DFT results

r2SCAN+rVV10, from the Fermi surface run on SrNi3S3 (P6_3/m) finished: direction-averaged plasma frequency = 2.69 eV
r2SCAN, with independent particles run on Sc2Ir3Ga9 (Cmcm) finished: thin-film extinction coefficient (k) at λ = 365 nm = 2.87, film refractive index at 365 nm = 3.09
r²SCAN run on Cu2ZrTe2S (C2/m) finished: average QTAIM atomic volume of Cu = 14.6 Å³, average QTAIM atomic volume of Zr = 14.4 Å³, average QTAIM atomic volume of Te = 35.1 Å³, average QTAIM atomic volume of S = 27.7 Å³
HSE06+SOC run on NbIrSi (Pnma) finished: thermopower S (undoped, c direction, 300 K) = 8 uV/K, thermopower S (undoped, c direction, 600 K) = 11 uV/K, thermopower S (undoped, c direction, 900 K) = 13 uV/K
r2SCAN+rVV10 run on C3H9AsN6O4 (P-1) finished: elastic tensor component C45 = 3.1 GPa, elastic tensor component C46 = 4.5 GPa, elastic tensor component C56 = -5.9 GPa
PET-MAD-S 1.6 (machine-learned potential) run on Hf2Ge (I4/mcm), +0.5% uniaxial strain along [110] finished: energy difference ΔE with respect to the unstrained lattice = 0.242 meV/atom, uniaxial normal stress (compression negative) = 0.895 GPa
PET-OMat-S (machine-learned potential) run on VMn2Ga (P4/mmm) finished: cell volume per atom = 12.6 Å³ per atom [lab value: VMn2Ga (Fm-3m): volume 14.15 Å³/atom (diffraction)]
the study of a defect in DD-RSH-CAM (with r2SCAN+rVV10's lattice and size correction) run on TeF4 (P2_12_12_1), native fluorine interstitial finished: DD-RSH-CAM donor ionization energy = 4.66 eV, acceptor charge transition level (CTL) of the defect above EV in DD-RSH-CAM = 3.72 eV, depth of the deepest CTL from the closest band edge (DD-RSH-CAM functional) = 3.72 eV
r2SCAN+rVV10 run on bismuth oxybromide monolayer/magnesium (0001) interface finished: work of adhesion W_adh for rigid separation = 0.248 J/m^2, vertical distance between the monolayer and the surface = 3.38 Å, contact work function = 3.90 eV, vacuum level shift on adding the 2D layer = 0.403 eV
r2SCAN+rVV10 run on amorphous Zn49Si30In21 oxide (remark: a learned potential made the glass) finished: optical relative permittivity ε_opt = 3.40, static dielectric constant = 10.9
r²SCAN run on Bi2MgSnO6 (R3) (remark: signs depend on the cell's orientation) finished: Pockels coefficient r51 = 11.5 pm/V, Pockels coefficient r13 = 10.6 pm/V, Pockels coefficient r33 = 9.64 pm/V, Pockels coefficient r22 = 5.67 pm/V, Pockels coefficient r11 = 2.92 pm/V, Pockels coefficient r41 = 2.23 pm/V
r2SCAN+rVV10 run on trigonal MgO2H2 (0001) on a cubic silicon (100) substrate finished: interface separation energy = 0.261 J/m^2, smallest cross-interface atomic separation = 2.50 Å, potential step due to the interface dipole = -0.555 eV
r2SCAN+rVV10 with HSE06 band edges run on Pmn21 Cu2ZnSiS4(010) on R-3m GeSb2Te4(0001) finished: VBO (Cu2ZnSiS4 − GeSb2Te4) = -1.12 eV, CBO (Cu2ZnSiS4 − GeSb2Te4) = 1.35 eV
r2SCAN+rVV10 run on BiAuCl6 (P-1), (101) surface, ending in Cl (out of 4 Cl) over Cl, Cl, 3 Cl (out of 4 Cl) and Cl finished: offset of occupied surface levels above the VB edge = 0.76 eV, depth of empty surface states below the conduction band minimum = 0.11 eV, half the trace of the surface stress tensor (tensile positive) = 0.1 N/m
r²SCAN run on Sr2Zn4SnSi3 (P-4m2) finished: Fermi-level DOS including spin-orbit effects = 0.16 per eV per atom
r²SCAN run on Y6TeO12 (R-3) finished: modulus of rigidity = 75.8 GPa, Young's modulus (Y) = 195 GPa, Poisson's ratio = 0.29, mass per unit volume = 5.49 g/cm³, K = 154 GPa, Ranganathan–Ostoja-Starzewski anisotropy index = 0.09
r2SCAN+U+rVV10 run on KMnSn2Cl8 (P-1) finished: absolute value of the spin moment μS at the Mn site (SOC included) = 3.77 μ_B, total spin mag. moment incl. SO coupling = 4.00 μB per formula unit
r2SCAN+rVV10 shifted to the HSE06 gap run on K4CeAc3S8 (R-3m) finished: refractive index extrapolated to infinite wavelength = 1.94, ε∞ = 3.78, 589 nm refractive index = 1.99, long-wavelength refractive-index anisotropy = 0.081, birefringence value (Δn) at λ = 589 nm = 0.090, Abbe no. = 31
r²SCAN run on Sr4SnN4 (P2_1/c) finished: cell volume per atom = 19.5 Å³ per atom
r²SCAN run on Y3AlVS7 (P6_3), at 300 K finished: phonon frequency below which 50% of the heat is carried for a grain size of 100 nm = 52 1/cm, phonon frequency below which 90% of the heat is carried for a grain size of 100 nm = 158 1/cm
PBEsol+DMFT at 600 K with a fixed double counting, paramagnetic run on ZrTiVMn3 (P4mm) finished: energy gap from paramagnetic DMFT = 0.0 eV, DMFT mass enhancement = 2.48, γ_DMFT per f.u. = 47.0 mJ/(mol K²), maximum DMFT instantaneous local moment √⟨m_z²⟩ = 2.80 μ_B, largest long-time local moment (z component, paramagnetic DMFT) = 2.10 μ_B
r²SCAN run on La2YGaC (P4/mmm) finished: resistivity–mean free path product along the worst axis = 55.2 ×10⁻¹⁶ Ω m²
r²SCAN run on La2Ni4AgSi3 (P-4m2) finished: plasma energy = 3.99 eV, root mean square (RMS) electron velocity on the Fermi surface = 3.87 ×10⁵ m/s, bulk resistivity × electron mean free path = 13.0 ×10⁻¹⁶ Ω m², plasma frequency along the direction where it is lowest = 2.76 eV, maximum plasma frequency = 4.48 eV, resistivity–mean free path product along the best axis = 10.4 ×10⁻¹⁶ Ω m²
r2SCAN+rVV10 run on C3H6ClNO (P2_1/c) finished: energy spacing of the two uppermost valence bands = 0.00 eV